First-principles data

formula; space group; system; theory; remark; result; measured
CaHf(PO4)2; Pnma; -; r²SCAN; -; E(VB) − E(VB−1) 0.00 eV; -
Sr2Sc2Sb2S; I4/mmm; -; r2SCAN+rVV10; -; "real part of the dielectric function at 633 nm 9.8; ε2 at 633 nm 6.6"; -
Ba5Ru2O9(O2); C2/c; (010) surface, ending in Ba (out of Ba3Ru2) over O, 4 O, Ba2Ru2 (out of Ba3Ru2) and 2 O; r²SCAN; -; calculated forbidden gap width at the crystal surface 1.46 eV; -
Rb2NaZnF6 (rubidium sodium zinc fluoride); Fm-3m; on the lattice of K2NaZnF6; WC; -; calculated band gap 0.00 eV; -
BaTiS3 (barium titanium sulfide); C2/m; on the lattice of BaHfS3; r²SCAN; -; calculated band gap 0.29 eV; unstrained BaTiS3 (quasi-1D hexagonal, P63cm): band gap = 0.28 eV (optical absorption)
SrHfZr2N4 (strontium hafnium zirconium nitride); R3m; -; r²SCAN; -; "reflectance dip wavelength 480 nm; dip reflectance 12 %"; -
AgAlSnSe4; Imma; Sb substituting for Se (next to 1 Ag, 2 Al and 1 Sn), 1 in 16; HSE06; doubtful: it includes the strain energy of another functional's geometry; substitutional energy 2.27 eV; -
ZnWO4; C2/c; at 600 K; r2SCAN+rVV10; -; "lattice thermal conductivity 3.0 W/(m·K); phonon thermal conductivity of the isotopically pure crystal 3.0 W/(m·K); phonon thermal conductivity κph in grains of size 100 nm 2.5 W/(m·K); lattice heat diffusivity 0.94 mm²/s; isochoric heat capacity Cv 3.20 MJ/(m³ K); heat-capacity-weighted anharmonic linewidth-to-frequency ratio in percent 5.6"; -
Mn3RhS6 (manganese rhodium sulfide); R-3; -; r²SCAN; -; enthalpy of formation -0.77 eV per atom; -
R-Nb2O5; C2/m; -; r²SCAN; -; frequency of the highest polar LO mode 988 cm^-1; -
KAu4Sn2; I-4c2; -; r²SCAN; -; "interband ε2 at 0.5 eV 45; interband ε2 at 0.75 eV 22; interband ε2 at 1 eV 19; interband ε2 at 1.25 eV 17; interband ε2 at 1.5 eV 19; interband ε2 at 2 eV 17"; -
RbVS3 (rubidium vanadium sulfide); Cmc21; -; r2SCAN+SOC; -; "magnitude of the valence-band spin splitting 5 meV; spin-splitting coefficient αVB 0.06 eV Å; CB spin splitting 0.00 meV"; -